DFT results

* Al3AuLa4 in P4/mmm: DFT-r2SCAN formation energy relative to the convex hull 92 meV atom⁻¹, cohesion energy 4.22 eV per atom, electronic DOS g(E_F) 0.73 per eV per atom, unrenormalised electronic heat capacity coefficient 13.76 mJ/(mol K²), theoretical density 6.30 g/cm^3, DFT+SOC formation energy -0.484 eV per atom
* Ga2Pd9Fe in P4/mmm: DFT-r2SCAN formation energy relative to the convex hull 44 meV atom⁻¹, cohesion energy 4.29 eV per atom, electronic DOS g(E_F) 0.72 per eV per atom, unrenormalised electronic heat capacity coefficient 20.4 mJ/(mol K²), theoretical density 10.95 g/cm^3
* Ir3Ru in I4/mmm: PBEsol+DMFT γ_el 9.064 mJ/(mol K²)
* Mn2VAl in P4/mmm: DFT-r2SCAN formation energy relative to the convex hull 22 meV atom⁻¹, cohesion energy 4.02 eV per atom, electronic DOS g(E_F) 0.26 per eV per atom, unrenormalised electronic heat capacity coefficient 2.44 mJ/(mol K²), theoretical density 5.60 g/cm^3
* NiPt in Cm: DFT-r2SCAN formation energy relative to the convex hull 39 meV atom⁻¹, cohesion energy 5.26 eV per atom, electronic DOS g(E_F) 0.75 per eV per atom, unrenormalised electronic heat capacity coefficient 3.52 mJ/(mol K²), theoretical density 15.9 g/cm^3, DFT+SOC formation energy -0.084 eV per atom [experiment: NiPt (P4/mmm): formation enthalpy -19 kJ/mol (298 K, calorimetry); Pt0.5Ni0.5 (alloy, disordered fcc, Fm-3m): Sommerfeld coefficient 12.81 mJ/(mol K²) (polycrystal, disordered, low-temperature specific heat)]
* lead metaniobate (PbNb2O6) in Pbcn: r2SCAN, harmonic r2SCAN ratio of the top to the bottom of the first phonon gap (1 if gapless) 1.02, zero-point vibrational energy (ZPVE) from the r2SCAN meta-GGA 62.9 meV atom⁻¹, DFT (r2SCAN) vibrational entropy at T = 298 K 205.2 J/(mol K)
* VSiO3 in C2/c: r2SCAN, quasi-harmonic to first order, at constant pressure, with the electrons' part, if any C_P (r²SCAN, T = 300 K) 83.0 J/(mol K)
* half-Heusler LiAlSn in F-43m: PET-OMAD-S (machine-learned potential) lowest zone-center optical phonon frequency (negative if imaginary) 258.8 cm⁻¹, average linear thermal expansion coefficient at room temperature 14.90 ×10⁻⁶ K⁻¹, thermodynamic Grüneisen parameter γ_th at room temperature 1.145, C_P(T = 300 K) 69.18 J/(mol K), entropy S at T = 298.15 K 91.74 J/(mol K)
* amorphous Cu72Nb28: DFT-r2SCAN (remark: a learned potential made the glass; the alloy has partly unmixed) phonon entropy at room temperature 4.15 k_B per atom, ZPE 30.2 meV atom⁻¹
* TiNiAl2 in P4/mmm: PBEsol+DMFT γ_el 5.780 mJ/(mol K²)
* NbW2S6 in P-6m2: PBEsol+DMFT γ_el 7.056 mJ/(mol K²)
* Fe6IrGa in R-3m: DFT-r2SCAN formation energy relative to the convex hull 28 meV atom⁻¹, cohesion energy 4.87 eV per atom, electronic DOS g(E_F) 0.49 per eV per atom, unrenormalised electronic heat capacity coefficient 9.20 mJ/(mol K²), theoretical density 9.91 g/cm^3, DFT+SOC formation energy -0.120 eV per atom
* In2IrBa6 in P21/c: DFT-r2SCAN formation energy relative to the convex hull 20 meV atom⁻¹, cohesion energy 3.04 eV per atom, electronic DOS g(E_F) 0.40 per eV per atom, unrenormalised electronic heat capacity coefficient 8.55 mJ/(mol K²), theoretical density 4.91 g/cm^3, DFT+SOC formation energy -0.348 eV per atom
* Ru6Ta2C in Fm-3m: DFT-r2SCAN formation energy relative to the convex hull 0.0 meV atom⁻¹, cohesion energy 7.13 eV per atom, electronic DOS g(E_F) 0.46 per eV per atom, unrenormalised electronic heat capacity coefficient 9.81 mJ/(mol K²), theoretical density 13.35 g/cm^3, DFT+SOC formation energy -0.319 eV per atom
* beta-strontium disilicide (SrSi2) in I41/amd: DFT-r2SCAN formation energy relative to the convex hull 11 meV atom⁻¹, cohesion energy 4.12 eV per atom, electronic DOS g(E_F) 0.28 per eV per atom, unrenormalised electronic heat capacity coefficient 1.98 mJ/(mol K²), theoretical density 3.50 g/cm^3 [experiment: density 3.51 g/cm³ (α-ThSi2 type, high-pressure high-temperature synthesised form, X-ray diffraction)]
* HfYCa2As4 in P2/m: DFT-r2SCAN formation energy relative to the convex hull 58 meV atom⁻¹, cohesion energy 4.66 eV per atom, electronic DOS g(E_F) 0.32 per eV per atom, unrenormalised electronic heat capacity coefficient 5.92 mJ/(mol K²), theoretical density 5.55 g/cm^3, DFT+SOC formation energy -1.399 eV per atom
* SnAg2GeS4 in Pmn21: DFT-r2SCAN heat capacity at constant volume (50 K) 76.0 J/(mol K), heat capacity at constant volume (100 K) 127.2 J/(mol K), heat capacity at constant volume (200 K) 171.2 J/(mol K), heat capacity at constant volume (298 K) 184.8 J/(mol K), heat capacity at constant volume (600 K) 196.0 J/(mol K), heat capacity at constant volume (1000 K) 198.4 J/(mol K)
* Co4Pd in C2/m: PBEsol+DMFT γ_el 112.20 mJ/(mol K²)
* Al12Pd7Ca2 in P-6: DFT-r2SCAN formation energy relative to the convex hull 27 meV atom⁻¹, cohesion energy 4.37 eV per atom, electronic DOS g(E_F) 0.34 per eV per atom, unrenormalised electronic heat capacity coefficient 16.8 mJ/(mol K²), theoretical density 5.40 g/cm^3
* Nb4SSe6Te in Cm: PBEsol+DMFT γ_el 28.21 mJ/(mol K²)
* Ga2Pt3 in P63/mmc: DFT-r2SCAN formation energy relative to the convex hull 0.0 meV atom⁻¹, cohesion energy 5.18 eV per atom, electronic DOS g(E_F) 0.12 per eV per atom, unrenormalised electronic heat capacity coefficient 1.45 mJ/(mol K²), theoretical density 14.4 g/cm^3, DFT+SOC formation energy -0.594 eV per atom
* Cs2Te3 in Cmc21: r2SCAN, harmonic r2SCAN ratio of the top to the bottom of the first phonon gap (1 if gapless) 1.65, zero-point vibrational energy (ZPVE) from the r2SCAN meta-GGA 12.5 meV atom⁻¹, DFT (r2SCAN) vibrational entropy at T = 298 K 286.5 J/(mol K)
* Ni13In9 with 4/13 of the Ni sublattice occupied by Cu and 4/9 of the In sublattice by Sb: DFT-r2SCAN excess volume relative to the pure elements -16.73 %, Δ_fH -0.0889 eV/atom, energy relative to competing phases 0.1049 eV/atom
* beta-gallium(III) selenide (Ga2Se3): r2SCAN, harmonic DFT (r2SCAN) vibrational entropy at T = 298 K 181.0 J/(mol K), highest zone-centre mode frequency from r²SCAN, neglecting LO–TO splitting 284 cm⁻¹, largest-magnitude imaginary frequency in the r2SCAN phonon spectrum (shown as negative, 0 if none) 0 cm⁻¹, r2SCAN wavenumber of the lowest Γ-point optical phonon (negative when imaginary) 55 cm⁻¹, mode-averaged phonon frequency ω_avg from the r2SCAN meta-GGA 159 cm⁻¹, zero-point vibrational energy (ZPVE) from the r2SCAN meta-GGA 29.6 meV atom⁻¹ [experiment: Ga2Se3 (cubic, F-43m): standard entropy 179 J/(mol K)]
* amorphous SiO1.61N0.26: r2SCAN+rVV10 (remark: a learned potential made the glass; the cells have voids) phonon entropy at room temperature 1.56 k_B per atom, ZPE 106 meV atom⁻¹
* MgPd2Sc3 in P4/mmm: PBEsol+DMFT γ_el 9.198 mJ/(mol K²)
* Al4RuCoTaTi in Pmm2: PBEsol+DMFT γ_el 13.464 mJ/(mol K²)
* HgInSbSe in R3m: PET-OMAD-S (machine-learned potential) lowest zone-center optical phonon frequency (negative if imaginary) 23.78 cm⁻¹, average linear thermal expansion coefficient at room temperature 6.126 ×10⁻⁶ K⁻¹, in-plane (⊥ c) coefficient of linear thermal expansion at room temperature 5.802 ×10⁻⁶ K⁻¹, linear thermal expansion coefficient parallel to the c axis at room temperature 6.773 ×10⁻⁶ K⁻¹, thermodynamic Grüneisen parameter γ_th at room temperature 0.640, C_P(T = 300 K) 97.28 J/(mol K)
* NbNiSe5 in Cmcm: r2SCAN+rVV10 formation energy relative to the convex hull 12 meV atom⁻¹, cohesion energy 4.19 eV per atom, electronic DOS g(E_F) 0.22 per eV per atom, unrenormalised electronic heat capacity coefficient 3.71 mJ/(mol K²), theoretical density 6.08 g/cm^3
* ε-NiIn in P6/mmm: DFT-r2SCAN vib. entropy (50 K) 7.4 J/(mol K), vib. entropy (100 K) 24.4 J/(mol K), vib. entropy (200 K) 52.0 J/(mol K), vib. entropy (298 K) 70.4 J/(mol K), vib. entropy (600 K) 104.4 J/(mol K), vib. entropy (1000 K) 129.6 J/(mol K)
* AlZn3Sr2Ge4 in P-4m2: DFT-r2SCAN formation energy relative to the convex hull 27 meV atom⁻¹, cohesion energy 3.12 eV per atom, electronic DOS g(E_F) 0.15 per eV per atom, unrenormalised electronic heat capacity coefficient 3.6 mJ/(mol K²), theoretical density 5.56 g/cm^3
* GdRbTe4 in P4/nbm: r2SCAN+rVV10 vib. entropy (50 K) 58.2 J/(mol K), vib. entropy (100 K) 134.4 J/(mol K), vib. entropy (200 K) 229.2 J/(mol K), vib. entropy (298 K) 287.4 J/(mol K), vib. entropy (600 K) 390.6 J/(mol K), vib. entropy (1000 K) 466.8 J/(mol K)